Simulation summary

vdW-DF3-opt2 predicts that antifluorite Li₂Se has a volume of 17.7 Å³ per atom. In the lab, it shows a volume of 18.05 Å³/atom (diffraction). r2SCAN+U gives tetragonal MnCaCl₄ (space group I4₁/a, tetragonal) a largest atomic moment of 4.39 μB, a magnetisation of 0.00 T and a lead of parallel spins over the best other order of -2 meV per magnetic atom. PBE gives rhombohedral GaPt₃Y₂ (space group R3̄m, rhombohedral) a density of 12.22 g/cm³, an energy above competing phases of 47 meV/atom, a cohesive energy of 5.69 eV/atom and a states at Fermi level of 0.51 per eV per atom. PBE0 gives 3C-SiC (space group F4̄3m, cubic) (+1.8% [001]/[110] shear strain) a theoretical smallest direct gap of 6.366 eV. When unstrained SiC (3C, F-43m) is measured, the smallest direct gap is 6.0 eV (298 K). r2SCAN gives monoclinic Pd₂Na₇As (space group C2/m, monoclinic) a density of 2.76 g/cm³, an energy above competing phases of 103 meV/atom, a cohesive energy of 2.03 eV/atom and a states at Fermi level of 0.34 per eV per atom. r2SCAN+U predicts that orthorhombic MnCoMgF₆ (space group Pnc2, orthorhombic) has a formation energy of -3.04 eV per atom. PBEsol gives monoclinic LuLaSi₂O₇ (space group C2, monoclinic) a theoretical band gap of 4.65 eV. r2SCAN gives rhombohedral Ti₄KCO₄ (space group R3̄m, rhombohedral) a net magnetic moment of 0.00 μB per atom. GFN1-xTB (tight binding) predicts that cubic C (space group Fd3̄m, cubic) ((001) plane strained biaxially by -1%) has a mean electron effective mass of 0.37 electron masses. As measured, unstrained C (diamond, Fd-3m) has an electron mass of 0.386 m_e (single crystal, conductivity, time-resolved cyclotron resonance). revPBE+D3 predicts that Zn3HgSe4 (space group P-43m) has a theoretical band gap of 0.97 eV. LDA gives monoclinic ordered CoGe₀.₅Si₀.₅ (space group P2₁, monoclinic) (uniaxially strained by -1.5% along [100]) a theoretical band gap of 0.00 eV. r2SCAN+rVV10 gives YRhSn (space group P-62m) a density of 8.30 g/cm³, an energy above competing phases of -68 meV/atom, a cohesive energy of 5.52 eV/atom and a states at Fermi level of 0.58 per eV per atom. r2SCAN+rVV10 predicts that Li2AgBiSe3 (space group R3m) has a volume of 22.4 Å³ per atom. HSE06 predicts that LiVN2 (space group P41212) has a theoretical least direct gap of 1.84 eV. PBE+D3(BJ) predicts that a sheet of MgZnCl4 (space group C2/m) (1 layer) has a cleavage energy of 0.20 J/m². r2SCAN predicts that orthorhombic GaGe₂As (space group Pmm2, orthorhombic) has a volume of 22.8 Å³ per atom. r2SCAN gives ScCl3 (space group R-3) (remark: without LO-TO splitting) a highest zone-center phonon frequency of 356 cm⁻¹. PBEsol gives beta-MoB2 (space group R-3m) (+1% biaxial strain in the (0001) plane) a resistivity at 300 K of 9.7 μΩ cm. When unstrained MoB2 (phase not stated) is measured, the resistivity is 45 μΩ cm (293 K). HSE06 predicts that hexagonal YRbTe₂ (space group P6₃/mmc, hexagonal) has a theoretical least direct gap of 2.90 eV, a density of 4.75 g/cm³ and an energy above competing phases of -117 meV/atom. PBEsol gives B2 AlTi (space group Pm3̄m, cubic) (using the TiMo cell parameters) a resistivity times mean free path, ρλ (mean over directions) of 8.209 10⁻¹⁶ Ω m². r2SCAN+U+rVV10 gives monoclinic Mn₂NaKO₄ (space group P2₁/m, monoclinic) a theoretical least direct gap of 2.04 eV. PBEsol gives tetragonal Al₂MgS₂Se₂ (space group I4₁md, tetragonal) a lattice constant a of 7.372 Å and a lattice constant c of 10.48 Å. r2SCAN+U predicts that monoclinic FeF₂ (space group C2/m, monoclinic) has a spin polarisation of a current along its best direction of 0.0 %, a largest altermagnetic splitting of 0.00 eV and a mean altermagnetic splitting of 0.000 eV. r2SCAN predicts that orthorhombic AuTm₂ (space group Pnma, orthorhombic) (remark: 4f levels left out) has a theoretical band gap of 0.00 eV.